First-principles data

crystal; space group; case; experiment; functional; remark; result
BiCdSe2I; C2/m; -; -; HSE06 with spin–orbit coupling; -; S_undoped(900 K) -340 μV/K
K2TcI4Br2; C2/m; -; -; r2SCAN+rVV10 shifted to the HSE06 gap; -; "calculated absorption edge offset above E_g 0.28 eV; E_onset (direct absorption, α = 10/μm) 2.31 eV; direct optical absorption coefficient α at λ = 589 nm 0.27 per μm; ideal solar cell efficiency η (thickness L = 0.5 μm, direct absorption) 17.0 %"
LuScB2O6; R-3; on the lattice of LuAlB2O6; -; DD-RSH-CAM; -; calculated band gap 9.54 eV
HfZrO4; Pc; Sr on Hf's site next to Ta on Hf's site, an ordered alloy; -; HSE06; the host may rearrange around Sr_Hf–Ta_Hf(+1); "metastable (0/+) donor level above the valence band 1.27 eV; metastable (0/+) donor level below the conduction band 4.31 eV"
Ga3Pt2Ti3; P-62m, No. 189; -; -; r2SCAN; -; "Ga 4p PDOS per atom integrated over occupied states 2.3; mean energy of the filled gallium 4p states measured from the Fermi level -3.33 eV"
MgTi3; Pm-3m, No. 221; -; -; BLYP; without LO-TO splitting; ω_max(Γ) 288 cm⁻¹
GaCu2BS4; I-4, No. 82; -; -; GW (G₀W₀@r2SCAN); -; "quasiparticle residue at the top of the valence band 0.73; QP renormalization factor Z_CBM 0.79"
ScRuSn; I4/mmm; -; -; r2SCAN; -; avg. Im ε_inter for λ from 800 to 2500 nm 16
ZnAgCuSiSe4; I-4, No. 82; -; -; HSE06; -; frequency of the lowest Γ-point optical mode (negative values denote imaginary frequencies) 50.43 cm⁻¹
InNaSi2O6 pyroxene; -; for T = 600 K; -; r2SCAN; -; "a-axis phonon thermal conductivity κ_ph 2.0 W/mK; LTC along the b-axis 1.8 W/mK; phonon thermal conductivity parallel to c 3.8 W/mK"
CaH4P2O8; P-1, No. 2; -; volume 10.05 Å³/atom (diffraction); r2SCAN+rVV10; -; V/N 9.8 Å^3/atom
CuURbS3; Cmcm, No. 63; substitutional lead impurity at the copper site, substitution level 1/6; -; r2SCAN; -; "near-Fermi-level density of states (DOS, window half-width ≈ 0.4 eV) 0.257 states/eV per atom; spin polarization near the Fermi level 99.59 %; total spin magnetic moment of the cell 13 Bohr magnetons; max. atomic spin moment m_s 2.079 Bohr magnetons"
OsCoKP2; I-4m2, No. 119; -; -; r2SCAN; -; "bare plasma frequency ω_pl 2.78 eV; rms electron group velocity at E_F 4.15 ×10⁵ m/s; interconnect figure of merit ρλ 27.7 ×10⁻¹⁶ Ω m²; plasma frequency along the direction where it is lowest 1.18 eV; largest intraband plasma frequency 3.30 eV; figure of merit ρλ along the optimal transport axis 20.3 ×10⁻¹⁶ Ω m²"
Ir4YB4; P42/n, No. 86; -; -; r2SCAN; -; crystal density 13.1 g/cc
Ga2In2Pd3; Immm, No. 71; -; -; r2SCAN; -; resistivity–mean free path product along the worst axis 19.3 ×10⁻¹⁶ Ω m²
cotunnite HfO2; -; -; -; PBEsol; -; 50th-percentile optical transition energy 8.774 eV